Simulation summary

With SevenNet-0 (machine-learned potential), we obtain for Ca2MgTe3 (P-3m1) a bulk modulus B of 42 GPa.
With HSE06, we obtain for monoclinic (NH₄)₂ZnF₄ (P2₁/c) a computed direct gap Eg^dir of 6.73 eV and a computed Eg^SOC of 6.73 eV.
Calculations on 1L-MoSi₂N₄ on a Ca₂N electrode with r2SCAN+rVV10 with HSE06 band edges (remark: this method failed a lab check: a barrier's change between two contacts, against spectra) yield an n-SBH of -0.185 eV and a p-SBH of 2.562 eV.
With LDA, we obtain for tetragonal CmSe₂ (P4/nmm) a magnetic moment of 2.30 μB/atom.
Calculations on Mg vacancy in MgScGaO4 (Imma) with r2SCAN with HSE06 band edges (remark: further charges may be stable) yield a no. of unpaired e⁻ (charge +2) of 0.00, a no. of unpaired e⁻ (charge 0) of 0.00, a no. of unpaired e⁻ (charge -1) of 1 and a no. of unpaired e⁻ (charge -2) of 0.00.
Calculations on monoclinic FrVOCl₄ (C2) with r2SCAN + SOC yield a VB spin splitting of 4 meV and a conduction-electron spin splitting of 1 meV.
Calculations on monoclinic PtAsSe₄ (C2/m) with r2SCAN+rVV10 yield an ωp of 2.47 eV, a vF,rms of 3.47 ×10⁵ m/s, a ρλ of 29.9 ×10⁻¹⁶ Ω m², a lowest Drude plasma frequency of 1.52 eV, a maximum Drude plasma frequency of 3.04 eV and a resistivity–mean free path product along the best axis of 21.5 ×10⁻¹⁶ Ω m².
Calculations on a N_O center in rhombohedral ZnInGaO₄ (R3m) (site 3a at 0 0 0.1) with HSE06 yield a zero-phonon transition energy for hole capture by the q = -1 defect of 2.29 eV, a structural relaxation energy after a defect of charge -1 captures a hole of 0.96 eV, a mean phonon energy Eph for capture of a hole by the -1 charge state of 53 meV, a Huang–Rhys factor (lower bound) for hole capture in the -1 charge state of 18.0, a classical hole capture barrier (q = -1) of 0.47 eV and an emission maximum assuming radiative hole capture by a center of charge -1 of 1.34 eV.
In experiments on NaHSeO4 (phase not stated), the formation enthalpy is -821.4 kJ/mol (298 K). With SevenNet-l3i5 (machine-learned potential), we obtain for tetragonal NaHSeO₄ (I-4) an E_form of -0.71 eV atom⁻¹.
With r²SCAN, we obtain for tetragonal Y₅Ir₄Ag (P4/mmm) a magnetic moment of 0.00 μB/atom.
In experiments on NbCl4 (C2/m), the volume is 24.57 Å³/atom (diffraction). With r2SCAN+rVV10, we obtain for monoclinic NbCl₄ (C2/m) an atomic volume of 24.3 Å³ per atom.
Calculations on orthorhombic NbPd₂Pt (Pmmn) with r²SCAN yield a modulus of rigidity (G) of 77 GPa and a tensile modulus of 207 GPa.
Calculations on hexagonal Sc₂HfZn₆ (P6/mmm) with r²SCAN yield a logarithmic volume derivative of the magnetic moment of 2.11 and a bulk modulus (K) of 95.6 GPa.
Calculations on trigonal TaVI₆ (P-31m) with r2SCAN+U+rVV10 yield a mean Bader basin volume V_Bader of Ta of 15.1 Å^3, a mean Bader basin volume V_Bader of V of 12.4 Å^3 and a mean Bader basin volume V_Bader of I of 43.5 Å^3.
With r2SCAN+rVV10, we obtain for amorphous 57.9SnO₂–32.8ZnO–9.3In₂O₃ (mol%) (remark: a learned potential made the glass) a Cahill-Pohl lower limit to the thermal conductivity at room temperature of 0.93 W/m·K, a high-temperature limit of the Cahill-Pohl minimum thermal conductivity of 1.0 W/m·K, a speed of sound (longitudinal) of 5.08 km/s and a transverse speed of sound of 2.55 km/s.
Calculations on a Vac_S⁰ center in beta-GaS (S-rich) with r2SCAN+rVV10 yield an unrelaxed defect formation energy of 3.54 eV and a change in total magnetic moment of 0.0 μB.
With r2SCAN+rVV10 with HSE06 band edges, we obtain for a Hᵢ center in orthorhombic Sr₃SnAs₄ (Pnma) (in the growth that favours it most) a midgap formation energy of 1.23 eV.
With r²SCAN, we obtain for a PdCu contact on GaN(000-1) a specific interface energy γi of 1.39 J/m^2.
With r2SCAN+U, we obtain for the (101) surface of Sr2CoSi2O7 (P-421m) (ending in O (out of 3 O) over Sr, 2 O (out of 3 O) and Si, from the bulk band edges) a surface ionization energy of 4.85 eV.
Calculations on tetragonal Ba₂NbMoO₆ (I4₁/amd) with r²SCAN yield a largest atom-resolved magnetic moment of 1.19 μB, a magnetization of 0.00 T and an energy of the lowest non-ferromagnetic order relative to the ferromagnetic state of -251 meV per magnetic atom.
Calculations on RbHf2Br9 (P2/c) with r2SCAN+rVV10 yield an elastic tensor component C11 of 23.4 GPa, an elastic tensor component C12 of 6.6 GPa, an elastic tensor component C13 of 12.4 GPa, an elastic tensor component C22 of 22.1 GPa, an elastic tensor component C23 of 8.4 GPa and an elastic tensor component C33 of 25.8 GPa.
With r2SCAN+U, we obtain for Tm2V2O7 (Fd-3m) an averaged Tm self-IFC of 205 N/m, an averaged V self-IFC of 291 N/m and an averaged O self-IFC of 194 N/m.
With PBEsol + SOC, we obtain for Nb6AlTe (Pm-3) a superconducting pairing gap of 3.9 meV, a relative width of the superconducting gap distribution of 36 %, a London penetration depth λL of 110 nm, a coherence length ξ of 4.1 nm, an electronic heat capacity coefficient renormalised by electron-phonon coupling of 72 mJ/(K² mol of formula units) and a Fermi-level density of states g(EF) summed over spin of 1.62 per eV per atom.
With r²SCAN, we obtain for tetragonal Sc₅Cu₄Au (P4/mmm) a N(EF) with SOC of 0.62 per eV per atom.